Computed values

hexagonal Ni₃Si (trinickel silicide) in P6₃/mmc by DFT (r2SCAN) → net moment 0.0 μB per atom
monoclinic Li₂YPuS₄ in P2/m by DFT (r2SCAN) → net moment 0.6 μB per atom
tetragonal VAu₃ in I4/mmm by DFT (r2SCAN) (remark: not the ground state) → net moment 0.7 μB per atom
cubic K₄CdNp₃O₁₂ in Im3̄m by DFT (r2SCAN) → net moment 0.0 μB per atom
orthorhombic Nb₂Co₃NiSi₄ in C222 by vdW-DF-C09 → net moment 0.0 μB per atom
tetragonal Ag₂CdGeO₄ in P4/nbm by DFT (r2SCAN) → net moment 0.0 μB per atom
CdMn2(P2O7)2 in P-1 by r2SCAN+U → net moment 0.0 μB per atom
monoclinic Fe(SeO₃)F in P2₁/c by r2SCAN+U → net moment 0.0 μB per atom
FeB-type manganese monoboride in Pnma, +2% biaxial strain in the (100) plane by DFT (PBEsol) → net moment 0.9 μB per atom [experiment: unstrained MnB (Pnma): saturation moment per atom = 0.96 μB (extrapolated to 0 K)]
tetragonal Ti₂NbGaH in P4/mmm by DFT (PBEsol) → net moment 0.0 μB per atom
orthorhombic Fe₂NiSi in Imm2 by rev-vdW-DF2 → net moment 1.1 μB per atom [experiment: Fe2NiSi (inverse Heusler, Hg2CuTi type, F-43m): saturation moment per atom = 1.025 μB (SQUID magnetometry)]
tetragonal Fe₄Rh₅Zn(1 1 0) in P4/mmm, 4.2 Å film by hybrid DFT (HSE06) → net moment 1.9 μB per atom
Na2MgSn in P63/mmc by DFT (r2SCAN) → net moment 0.0 μB per atom
Sc3FeSn3 in C2/m by DFT (r2SCAN) → net moment 0.0 μB per atom
monoclinic PuICl in C2/m by r2SCAN+rVV10 → net moment 2.0 μB per atom
tetragonal Al₂GeSe in I4̄2d by r2SCAN+rVV10 → net moment 0.0 μB per atom